Simulation summary

Task: estimate the DFT (PBEsol) result for half-Heusler TiNiGe.
Answer: lowest Γ-point phonon frequency excluding acoustic modes (imaginary reported as negative) 245.9 cm-1, average high-frequency dielectric constant 21.69, isotropic average of the lattice thermal conductivity tensor at 300 K 24.50 W/m·K, average κL at 300 K (isotopically pure) 27.44 W/m·K, long-wavelength refractive index n∞ averaged over polarisation directions 4.657 and signed birefringence (nε − nω) 0.000

Q: What does DFT (PBEsol) give for SrHgF4 (I4/mcm)?
A: The heat of formation is -2.68 eV/atom.

Q: What does r²SCAN+U give for F8 Fe1 Ti1 (C2/m, No. 12)?
A: The cell volume per atom is 12.9 Å^3/atom.

Task: estimate the a learned potential, at 300 K with vibrations, on a structure that the potential relaxed and DFT didn't result for As3 Mo3 Na2 (P-6m2, No. 187).
Answer: finite-temperature volume V at 300 K (MLIP, vibrations included) 21.08 Å^3/atom

Task: estimate the r²SCAN+rVV10 result for Ag3AuBr4 (Pm-3m).
Answer: ρ_calc 7.43 g/cm3, energy above the lowest-energy combination of other phases 89 meV per atom and cohesive energy Ec 2.68 eV/atom

Q: What does DFT (PBEsol) give for Al2 As1 In1 P2 (I-4m2, No. 119)?
A: The heat of formation is -0.40 eV/atom.

Task: estimate the r2SCAN meta-GGA result for Li2Cu(CN)3 (Cm).
Answer: cell volume per atom 13.1 Å^3/atom

Task: estimate the DFT (PBE) result for a Ti-for-Ga substitution (site 1 of 2) in Al1 Ga2 In1 O6 (R3, No. 146) (1 of 8 replaced) (remark: doubtful: the moment doesn't fit the electron count, so bands are partly filled on this k-mesh).
Answer: total spin magnetic moment of the cell 0.507 Bohr magnetons and maximum atom-resolved spin moment 0.477 Bohr magnetons

Q: What does r2SCAN meta-GGA give for Mg1 Na1 P1 (P4/nmm, No. 129)?
A: The Fröhlich coupling constant for electrons is 1.41, the binding energy of the large electron polaron is 41.4 meV, the Fröhlich polaron coupling constant αh of valence-band holes is 2.42, the Eb of the large hole polaron is 71.6 meV, the average LO phonon energy is 28 meV and the high-frequency dielectric constant ε∞ used in the polaron model is 5.92.

Task: estimate the r2SCAN meta-GGA result for C2 Ca2 Cl1 N1 (P21/m, No. 11).
Answer: magnetization M 0.00 Bohr magnetons per atom

Task: estimate the rev-vdW-DF2 result for Al1 B1 N2 (Pm, No. 6) (+2.4% equibiaxial strain in (001), other strain components zero).
Answer: ⟨dNN⟩ 1.551 Å, smallest first-neighbour distance of boron 1.381 Å and longest B bond length in the first coordination shell 1.381 Å

Q: What does AM05+SOC give for fcc Pt (uniaxial ε_[110] = +4.5%, ε⊥ = 0)?
A: The density of states N(E) averaged over approximately EF ± 0.2 eV is 1.612 states/eV per atom, the ⟨vF⟩ is 3.954 10⁵ m/s, the strain energy is 29.21 meV per atom and the longitudinal stress in uniaxial tension (+) or compression (−) is 12.88 GPa.

Q: What does r2SCAN meta-GGA give for La6CoSi3 (C2/m)?
A: The cell volume per atom is 27.8 Å^3/atom.

Q: What does r2SCAN meta-GGA give for gamma-TiAl (P4/mmm) (at 8 GPa)?
A: The ab-plane ρ × λ is 8.117 10⁻¹⁶ Ω m² and the ρ × λ parallel to the c axis is 10.22 10⁻¹⁶ Ω m².

Q: What does r2SCAN meta-GGA give for Fe2 N1 (P-1, No. 2)?
A: The ρ_calc is 6.81 g/cm3, the energy above the lowest-energy combination of other phases is 82 meV per atom, the cohesive energy Ec is 4.73 eV/atom and the D(EF) is 0.47 per eV per atom.
Experiment gives Fe2 N1 (phase not stated) a density of 7.08 g/cm³ (X-ray density).

Task: estimate the DFT (PBEsol) result for alpha-LiAlO2 (under 1.5 GPa).
Answer: lowest Γ-point phonon frequency excluding acoustic modes (imaginary reported as negative) 260.5 cm-1, isotropic average of the lattice thermal conductivity tensor at 300 K 25.19 W/m·K, in-plane (⊥ c) lattice thermal conductivity at 300 K 32.43 W/m·K, lattice thermal conductivity parallel to c (300 K) 10.70 W/m·K and average κL at 300 K (isotopically pure) 26.25 W/m·K
As measured, LiAlO2 (P41212) at ambient pressure has a thermal conductivity of 13.5 W/(m K) (300 K, experimental value quoted from Ortiz et al.).

Task: estimate the PET-OMAD-S (machine-learned potential) result for LiAlGe (F-43m).
Answer: cell volume per atom 17.6 Å^3/atom
When it is measured, the volume is 17.81 Å³/atom (293 K, diffraction).

Task: estimate the DFT (PBE) result for BaNaAgSnSe4 (C2) (at 4 GPa) (remark: doubtful).
Answer: average high-frequency dielectric constant 7.372 and long-wavelength refractive index n∞ averaged over polarisation directions 2.715

Q: What does DFT (PBEsol) give for diamond cubic Si (under 2 GPa)?
A: The cell volume per atom is 19.6 Å^3/atom.
In experiments on Si (Fd-3m) at ambient pressure, the volume is 20.02 Å³/atom (diffraction).

Task: estimate the r²SCAN+rVV10 result for Cs2 Hg1 Pb1 (I-42m, No. 121).
Answer: ρ_calc 5.45 g/cm3, energy above the lowest-energy combination of other phases 118 meV per atom, cohesive energy Ec 1.56 eV/atom and D(EF) 0.35 per eV per atom

Task: estimate the r²SCAN+rVV10 result for Cs1 Ga25 Ge23 Te24 (R3, No. 146).
Answer: calculated electronic band gap 1.07 eV

Q: What does DFT (PBEsol) give for C1 N1 Nb1 Zr1 (P3m1, No. 156) (fixed VNbCN cell)?
A: The electron-phonon resistivity at 300 K is 11.1 uOhm cm.

Task: estimate the r2SCAN meta-GGA result for TiMnPdAl (F-43m).
Answer: K0 122 GPa

Task: estimate the PET-OMAD-S (machine-learned potential) result for ordered Hg0.5Zn0.5S (R3m, No. 160).
Answer: cell volume per atom 22.1 Å^3/atom